Calculated properties

Task: estimate the r²SCAN+rVV10 result for ScGaO3 in Pna21.
Answer: bulk modulus 175 GPa

Q: What does r²SCAN+rVV10 give for Rb3Y2ScS6 in C2/m?
A: The bulk modulus is 50 GPa.

Q: What does r²SCAN+rVV10 give for AgMg2AlTe4 in I-42m?
A: The bulk modulus is 43 GPa.

Q: What does DFT (r2SCAN) give for the Ti-W-In compound Ti2WIn in P4/mmm?
A: The bulk modulus is 145 GPa.

Task: estimate the r²SCAN+rVV10 result for NaSbI4 in P2/c.
Answer: bulk modulus 12 GPa

Task: estimate the DFT (r2SCAN) result for manganese cobalt germanide (Mn2CoGe) in I-4m2.
Answer: bulk modulus 126 GPa

Q: What does r²SCAN+U give for copper magnesium manganese oxide (CuMg30MnO32) in P4/mmm?
A: The bulk modulus is 167 GPa.

Task: estimate the DFT (r2SCAN) result for the Sr-Ir-Au-Ga compound SrIrAuGa2 in P4/nmm.
Answer: bulk modulus 100 GPa

Q: What does rVV10 give for radium aluminum bromide (RaAl2Br6) in R3?
A: The bulk modulus is 11 GPa.

Task: estimate the DFT (r2SCAN) result for manganese aluminum nitride (Mn2AlN) in P63/mmc.
Answer: bulk modulus 118 GPa

Task: estimate the DFT (r2SCAN) result for CoNi3B2 in Fmm2.
Answer: bulk modulus 272 GPa

Task: estimate the PET-OMat-S (machine-learned potential) result for the Pd-Sn compound Pd3Sn7 in Im-3m.
Answer: bulk modulus 71 GPa

Q: What does r²SCAN+U give for SrLaMnNbO6 in Pc?
A: The bulk modulus is 147 GPa.

Task: estimate the DFT (r2SCAN) result for ordered Cs0.5RbK0.5TeO3 in P321.
Answer: bulk modulus 23 GPa

Task: estimate the DFT (r2SCAN) result for the Ba-Pd-Zn compound BaPd2Zn2 in Fddd.
Answer: bulk modulus 49 GPa

Q: What does r²SCAN+rVV10 give for C16H39NaO6Si3 in R3?
A: The bulk modulus is 8 GPa.

Q: What does DFT (r2SCAN) give for titanium rhodium phosphide (TiRhP) in Pnma?
A: The bulk modulus is 222 GPa.

Task: estimate the r²SCAN+rVV10 result for barium iridium silicide (Ba2IrSi) in R3m.
Answer: bulk modulus 25 GPa

Task: estimate the DFT (PBEsol) result for zinc-blende FeN in F-43m.
Answer: bulk modulus 299 GPa
As measured, FeN (P63/mmc) has a bulk modulus of 198 GPa (synchrotron powder XRD in a diamond anvil cell).

Task: estimate the DFT (r2SCAN) result for the Ca-Ru-Zn compound CaRuZn in Imma.
Answer: bulk modulus 101 GPa

Q: What does vdW-DF2 give for ordered Rb0.5Li0.5Br in Immm?
A: The bulk modulus is 17 GPa.

Q: What does DFT (r2SCAN) give for magnesium titanium nitride (MgTiN2) in R-3m?
A: The bulk modulus is 218 GPa.

Task: estimate the DFT (r2SCAN) result for ordered Sr0.25Ca1.75Hf3O8 in Cm.
Answer: bulk modulus 124 GPa

Task: estimate the DFT (r2SCAN) result for Fe2AlSi in Fm-3m.
Answer: bulk modulus 241 GPa